Task: estimate the r2SCAN result for Ni2Si3 [P63/mmc].
Answer: ρλ figure of merit along the worst transport axis 16.0 ×10⁻¹⁶ Ω m²

Task: estimate the r2SCAN+rVV10 result for MgHgSn<sub>2</sub>As<sub>4</sub> [I-4] (for T = 600 K).
Answer: grain-interior phonon thermal conductivity parallel to a at 100 nm grain size 0.77 W m⁻¹ K⁻¹, intragranular κ<sub>lat</sub> along the b axis (grain size 100 nm) 0.77 W m⁻¹ K⁻¹ and κ<sub>L</sub> along c in a single 100 nm grain 0.60 W m⁻¹ K⁻¹

Task: estimate the r2SCAN+rVV10 result for Si<sub>3</sub>O<sub>3</sub>(PO<sub>4</sub>)<sub>2</sub> [P1].
Answer: total magnetic moment per atom 0.00 μB per atom

Task: estimate the r2SCAN with HSE06 band edges result for the N<sub>S</sub> defect in Cu<sub>2</sub>HgGeSeS<sub>3</sub> [Cm] (at (0.89, 0, 0.75), Wyckoff 2a).
Answer: trap level E<sub>t</sub> − E<sub>v</sub> (0/1−) 0.04 eV and trap depth E<sub>c</sub> − E<sub>t</sub> (0/1−) 0.90 eV

Task: estimate the r2SCAN result for Pd<sub>2</sub>RhTe<sub>2</sub> [Ibam].
Answer: ρλ figure of merit along the worst transport axis 24.5 ×10⁻¹⁶ Ω m²

Q: What does HSE06 give for PbTiO<sub>3</sub> [Cmcm]?
A: The mean atomic volume is 12.3 Å3/atom.
In experiments on PbTiO3 (P4mm), the volume is 12.62 Å³/atom (298 K, diffraction).

Q: What does r2SCAN+U give for KLi6UO6 [R-3m]?
A: The electron mass m* in the basal (ab) plane is 3.8 m_e and the m<sub>e</sub>*[001] is 12 m_e.

Q: What does r2SCAN give for the 193Ir Mössbauer spectrum of SrIrAl<sub>2</sub> [R3m]?
A: The Ir Mössbauer isomer shift with respect to iridium metal is 1.05 mm/s.